Calculated properties

When γ-Nb₄N₃ is calculated with r²SCAN, the volume is 12 Å³/atom.
When MgHg₃S₄ [R3m, No. 160] (+1.5% equibiaxial strain in (112̄0)) is calculated with SevenNet-0 (machine-learned potential), the volume is 26 Å³/atom.
We ran rVV10 on BiSbOS₂ [P4/nmm, No. 129] (-3% equibiaxial strain in (001)) and found that its volume is 21 Å³/atom.
We ran r2SCAN+U on calcite-type FeBO₃ and found that its volume is 9 Å³/atom. Experiment gives it a volume of 8.95 Å³/atom (diffraction).
When LaNa₂BiS₄ [P2/m, No. 10] is calculated with PBEsol, the volume is 24 Å³/atom.
When Sc₃AlB₈ [P6/mmm, No. 191] is calculated with PET-OMAD-S (machine-learned potential), the volume is 9 Å³/atom.
When Rb₂Bi₂US₆ [C2/m, No. 12] is calculated with r2SCAN+rVV10, the volume is 30 Å³/atom.
When LaCoP₂ [P4/nmm, No. 129] is calculated with r²SCAN, the volume is 18 Å³/atom.
We ran r²SCAN on Tl₃NbO₄ [Imm2, No. 44] and found that its volume is 21 Å³/atom.
We ran r²SCAN on Li₂MgSi [P4̄3m, No. 215] and found that its volume is 16 Å³/atom.
We ran r2SCAN+rVV10 on C12H12HgN6O8 [P-1] and found that its volume is 10 Å³/atom.
We ran r2SCAN+rVV10 on MnAl₂Te₄ [Pnma, No. 62] and found that its volume is 29 Å³/atom.
We ran r2SCAN+U on K4CaNp3O12 [Im-3m] and found that its volume is 16 Å³/atom.
We ran r²SCAN on Er₃Pt₄ [R3̄, No. 148] and found that its volume is 20 Å³/atom.
When WNbSSe₃ [C2/m, No. 12] is calculated with rev-vdW-DF2, the volume is 21 Å³/atom.
We ran r²SCAN on NbW₃ [Fm3̄m, No. 225] and found that its volume is 16 Å³/atom.
When Ca₃ScNSb₂ [Immm, No. 71] (+1% [010] uniaxial strain) is calculated with BEEF-vdW, the volume is 25 Å³/atom.
We ran HSE06 on InGa3As2Sb2 [Amm2] and found that its volume is 27 Å³/atom.
When Ni₄PdCu₄ [I4/mmm, No. 139] is calculated with r²SCAN, the volume is 11 Å³/atom.
When Ba₃MgO [Pm3̄m, No. 221] (+1% equibiaxial strain in (001)) is calculated with SevenNet-0 (machine-learned potential), the volume is 36 Å³/atom.
We ran PBEsol on IrAgCu₂ [P2/m, No. 10] and found that its volume is 13 Å³/atom.
We ran r²SCAN on a random solid solution of ScV₀.₅P₀.₅O₄ [I4₁/amd, No. 141] and found that its volume is 11 Å³/atom.
We ran r²SCAN on Nb₂VMn₃ [P6₃/mmc, No. 194] and found that its volume is 15 Å³/atom.
When ZrNbPt₆ [P4/mmm, No. 123] is calculated with PBEsol, the volume is 16 Å³/atom.